Computed values

Pt2ScSi (Cmcm, No. 63) was studied in r2SCAN+SOC (remark: The undoped crystal's own electrons and holes change the coefficient by 10 μV/K or more up to 10²¹ per cm³ at 300 K, up to 10²¹ at 600 K and up to 10²¹ at 900 K, and the second set's often at heavier doping and lower temperature too. Those values hang on the overlap, and on giving electrons and holes the same relaxation time), where its undoped Seebeck coefficient (a, 300 K) equals 5 μV/K, its undoped Seebeck coefficient (a, 600 K) equals 8 μV/K, its undoped Seebeck coefficient (a, 900 K) equals 9 μV/K, its undoped Seebeck coefficient (b, 300 K) equals 7 μV/K, its undoped Seebeck coefficient (b, 600 K) equals 16 μV/K and its undoped Seebeck coefficient (b, 900 K) equals 23 μV/K.
FrNbO3 (P-1) was studied in r2SCAN, where its electrons per atom (filled shells, Nb 4d) equals 2.6, its band centre from the valence band top (filled shells, Nb 4d) equals -3.04 eV, its electrons per atom (filled shells, O 2p) equals 4.9 and its band centre from the valence band top (filled shells, O 2p) equals -1.77 eV.
Within r2SCAN+rVV10, the Na(110)/Zr-terminated orthorhombic perovskite-structured SrZrO3(010) interface is found to have a spacing of 2.07 Å.
Sc5Si3 on a Si(110) substrate, with As segregated at the interface was studied in r2SCAN, where its interface energy equals 0.31 J/m².
The neutral H_i defect in Al8Ni4Ca (C2/m, No. 12) (26-atom cell) was studied in LDA, where its density of states within about 0.4 eV of the Fermi level equals 0.321 states/eV per atom.
Within AM05, ZrTa5C3 (P3m1, No. 156) is found to have a density of states within about 0.2 eV of the Fermi level of 0.435 states/eV per atom.
Within r2SCAN, In3Zr (Pm-3m, No. 221) is found to have an interband ε2 (3 eV) of 14 and an interband ε2 (5 eV) of 11.
Conduction electrons in ordered Bi2Te2.5S0.5 (Cm, No. 8) was studied in r2SCAN+SOC (remark: The undoped crystal's own electrons and holes change the coefficient by 10 μV/K or more up to 10¹⁹ per cm³ at 300 K, up to 10¹⁹ at 600 K and up to 10²⁰ at 900 K, and the second set's often at heavier doping and lower temperature too. Those values hang on the gap, and on giving electrons and holes the same relaxation time. r2SCAN usually makes a gap too narrow. HSE06 gives these bands a gap of 0.04 eV), where its Seebeck coefficient at 900 K (doping 1e+18 per cm³) equals -9 μV/K, its Seebeck coefficient at 900 K (doping 1e+19 per cm³) equals -23 μV/K and its Seebeck coefficient at 900 K (doping 1e+20 per cm³) equals -93 μV/K.
thorium nitride fluoride (R-3m, No. 166) was studied in r2SCAN, where its theoretical least direct gap with spin-orbit coupling equals 2.56 eV. In experiments on it, the band gap is 3.0 eV (approximate experimental value).
MnInSn2S5 (P21) was studied in r2SCAN+rVV10 shifted to the HSE06 gap, where its refractive index at long wavelengths equals 3.15, its electronic permittivity equals 9.92, its refractive index at 589 nm equals 3.21, its birefringence at long wavelengths equals 0.222, its birefringence at 589 nm equals 0.110 and its onset of direct absorption at 1 per μm equals 0.83 eV.
Within r2SCAN, VKRb2H6 (Fm-3m, No. 225) is found to have an energy above hull of 35 meV/atom, a cohesive energy of 2.35 eV/atom and a density of 2.62 g/cm³.
Within r2SCAN, BaMgIn (P4/nmm) is found to have a quadrupole coupling size (Mg) of 0.454 MHz, a highest NQR line (Mg) of 0.136 MHz, a field gradient Vzz (In) of 2.98 ×10²¹ V/m², a field gradient's asymmetry (In) of 0.00, a quadrupole coupling size (In) of 55.7 MHz and a highest NQR line (In) of 9.29 MHz.